According to r2SCAN+rVV10, CH4AgClN2S (Pbca) has a volume of 12.2 Å³ per atom. In the lab, it shows a volume of 12.47 Å³/atom (100 K, diffraction).

At the r²SCAN level, Rh2SiBi (Pmc21) shows an electrons per atom (filled shells, Rh 4d) of 8.4, a band centre from the Fermi level (filled shells, Rh 4d) of -2.81 eV, an electrons per atom (filled shells, Si 3p) of 2.5, a band centre from the Fermi level (filled shells, Si 3p) of -3.85 eV, an electrons per atom (filled shells, Bi 6s) of 1.7 and a band centre from the Fermi level (filled shells, Bi 6s) of -11.58 eV.

At the r2SCAN with HSE06 band edges level, S-site N (N_S) in copper magnesium indium sulfide (CuMg2InS4) (I-42m) (remark: further charges may be stable) shows an emission width at 300 K (electron capture at charge 0) of 0.31 eV.

According to PET-OMat-S (machine-learned potential), Y2PdGa2 (C2/m) (remark: without LO-TO splitting) has a highest zone-center phonon frequency of 208 cm⁻¹.

According to r²SCAN, sanguite (KCuCl3) has a mean phonon frequency (K) of 104 cm-1, a mean phonon frequency (Cu) of 151 cm-1 and a mean phonon frequency (Cl) of 161 cm-1.

At the r2SCAN+rVV10 with HSE06 band edges level, CaPtF6(01-12) [R-3] on a GaPO4(10-10) [P3121] substrate shows a valence offset (film less substrate) of 1.14 eV and a conduction offset (film less substrate) of -0.93 eV.

According to r²SCAN, nickel arsenide (Ni2As) (Cmc21) has a plasma frequency of 2.94 eV, a rms Fermi velocity of 3.53 ×10⁵ m/s, a resistivity times mean free path of 21.5 ×10⁻¹⁶ Ω m², a lowest plasma frequency of 2.81 eV, a highest plasma frequency of 3.10 eV and a resistivity times mean free path along best axis of 19.6 ×10⁻¹⁶ Ω m².

According to SevenNet-l3i5 (machine-learned potential), Ba4Si2Se3S5 (P1) has a transverse speed of sound in a polycrystal of 1.546 km/s and an elastic Debye temperature of 167.1 K.

At the r2SCAN+SOC level, Ag2GeBr4 (Fdd2) shows a r2SCAN gap with the coupling of 2.32 eV.

At the r²SCAN level, rhodium aluminum germanide (RhAl4Ge) (I41/amd) shows a calculated band gap of 0.00 eV.

According to r²SCAN, the Y-Ta-Co compound YTaCo (P4/nmm) has a field gradient Vzz (Co) of -3.44 ×10²¹ V/m², a field gradient's asymmetry (Co) of 0.00, a quadrupole coupling size (Co) of 34.9 MHz and a highest NQR line (Co) of 7.49 MHz.

At the r²SCAN level, scandium platinum silicide (Sc3Pt7Si4) (C2/m) shows a plasma frequency of 2.92 eV, a rms Fermi velocity of 3.56 ×10⁵ m/s, a resistivity times mean free path of 21.8 ×10⁻¹⁶ Ω m², a lowest plasma frequency of 2.24 eV, a highest plasma frequency of 3.22 eV and a resistivity times mean free path along best axis of 17.3 ×10⁻¹⁶ Ω m².

According to r2SCAN+SOC, electrons in beta-La2WO6 (P212121) (remark: The electrons are so heavy that they may hop rather than move in bands, which the calculation assumes) has a Seebeck coefficient at 300 K (doping 1e+18 per cm³) of -708 μV/K, a Seebeck coefficient at 300 K (doping 1e+19 per cm³) of -510 μV/K, a Seebeck coefficient at 300 K (doping 1e+20 per cm³) of -311 μV/K and a Seebeck coefficient at 300 K (doping 1e+21 per cm³) of -104 μV/K.

At the r²SCAN level, the 119Sn Mössbauer effect in Ca-Au-Sn compound Ca4Au3Sn (Pmm2) shows an isomer shift against CaSnO3 or SnO2 (Sn) of 2.03 mm/s, a quadrupole splitting (Sn) of -1.11 mm/s, a field gradient Vzz (Sn) of 13.1 ×10²¹ V/m² and a field gradient's asymmetry (Sn) of 0.39.

According to r²SCAN, the Pd/InAs(100) interface has an interface energy of -0.75 J/m².

According to r2SCAN shifted to the HSE06 gap, Ac2OsO6 (P21/c) has a calculated onset above band gap of 0.08 eV, an onset of direct absorption at 10 per μm of 1.67 eV, a direct absorption at 589 nm of 0.19 per μm and an efficiency of an ideal solar cell 0.5 μm thick by direct absorption of 20.4 %.

According to r²SCAN, the Zr-V-Pt compound ZrVPt6 (P4/mmm) has a site moments (V) of 1.73 μB.

According to r2SCAN+SOC, holes in copper scandium tungsten oxide (CuScW2O8) (P-1) (remark: The undoped crystal's own electrons and holes change the coefficient by 10 μV/K or more up to 10¹⁹ per cm³ at 900 K, and the second set's often at heavier doping and lower temperature too. Those values, of which some even have their sign reversed, hang on the gap, and on giving electrons and holes the same relaxation time. r2SCAN usually makes a gap too narrow. HSE06 gives these bands a gap of 2.08 eV) has a Seebeck coefficient at 600 K (doping 1e+18 per cm³) of 741 μV/K, a Seebeck coefficient at 600 K (doping 1e+19 per cm³) of 544 μV/K, a Seebeck coefficient at 600 K (doping 1e+20 per cm³) of 348 μV/K and a Seebeck coefficient at 600 K (doping 1e+21 per cm³) of 163 μV/K.

According to r2SCAN+SOC, rubidium copper chromium sulfide (Rb2CuCrS4) (Fddd) has an orbital moments (spins along c, Cu) of 0.007 μB, an orbital moments (spins along c, Cr) of -0.014 μB, an orbital moments (spins along b, Cu) of 0.009 μB and an orbital moments (spins along b, Cr) of -0.018 μB.

At the r2SCAN+rVV10 with HSE06 band edges level, ZrO2(110) [Pca21] on a SrBi2O4(100) [C2/m] substrate shows a valence offset (film less substrate) of -0.40 eV and a conduction offset (film less substrate) of 1.57 eV.

According to r2SCAN with HSE06 band edges, the TiGe2/SiGe(100) interface has an electron barrier of 0.746 eV and a hole barrier of 0.288 eV.

According to r²SCAN, the 119Sn Mössbauer effect in La-Zn-Sn compound La2ZnSn (P4/mmm) has an isomer shift against CaSnO3 or SnO2 (Sn) of 2.00 mm/s, a quadrupole splitting (Sn) of 0.62 mm/s, a field gradient Vzz (Sn) of -7.42 ×10²¹ V/m² and a field gradient's asymmetry (Sn) of 0.00.

At the HSE level, K3BrF2 (Immm) shows a calculated least direct gap of 6.03 eV and a calculated band gap with spin-orbit coupling of 5.96 eV.

At the LDA level, yttrium scandium indium nitride (YScIn2N4) (P4mm) (remark: doubtful: it includes the strain energy of another functional's geometry) shows a formation energy of -1.05 eV per atom.

According to r²SCAN, the random-alloy phase of CuAl0.375In0.625S2 (I-42d) has a formation energy of -0.76 eV per atom.

At the PET-OMat-S (machine-learned potential) level, SrMn2As2 (P-3m1) (on the lattice of SrMn2P2) shows a lowest optical phonon at the zone centre (negative if imaginary) of 124.4 cm⁻¹.

According to Boltzmann equation in PET-MAD, on a structure that the potential relaxed and DFT didn't, gallium rhodium oxide (GaRhO3) (P63/mmc) (temperature: 300) has a share of the lattice thermal conductivity that is tunnelling between modes at 300 K by the Boltzmann equation in a learned potential of 0.25 %, a share of the heat-carrying phonons' scattering that is by four-phonon collisions at 300 K by the Boltzmann equation in a learned potential of 4.8 %, a free path beyond which half of the heat is carried at 300 K by the Boltzmann equation in a learned potential of 152.5 nm, a lattice thermal conductivity along a at 300 K by the Boltzmann equation in a learned potential of 65.74 W/(m K), a lattice thermal conductivity along b at 300 K by the Boltzmann equation in a learned potential of 65.74 W/(m K) and a lattice thermal conductivity along c at 300 K by the Boltzmann equation in a learned potential of 34.02 W/(m K).

According to r²SCAN, BaAg(SeO3)2 (C2/c) has an electrons per atom (filled shells, O 2p) of 5.0 and a band centre from the valence band top (filled shells, O 2p) of -3.09 eV.

At the r²SCAN level, La2YAg5 (I4/mmm) shows an absorption of a small sphere in water (400 to 700 nm) of 27 μm²/μm³ and an absorption of a small sphere in water (700 to 1350 nm) of 6.1 μm²/μm³.

At the r2SCAN with HSE06 band edges level, Li on Mg's site in MgZn2(AsO4)2 (P21/c) (remark: further charges may be stable) shows a zero phonon line (electron capture at charge 0) of 3.38 eV, a relaxation energy (electron capture at charge 0) of 1.02 eV, a mean phonon energy (electron capture at charge 0) of 66 meV, a lower bound on the Huang Rhys factor (electron capture at charge 0) of 15.4, a classical barrier to nonradiative capture (electron capture at charge 0) of 1.36 eV and an emission peak if radiative (electron capture at charge 0) of 2.36 eV.

According to GGA-PBEsol, tantalum germanide (Ta5Ge) (Cmmm) (remark: without LO-TO splitting) has a highest zone-center phonon frequency of 200 cm⁻¹.

At the r²SCAN level, a (001)-oriented surface of sodium calcium bismuth oxide (Na3Ca2BiO6) (Fddd) (Na termination above CaO2, from the bulk band edges) shows a surface ionization energy of 4.64 eV.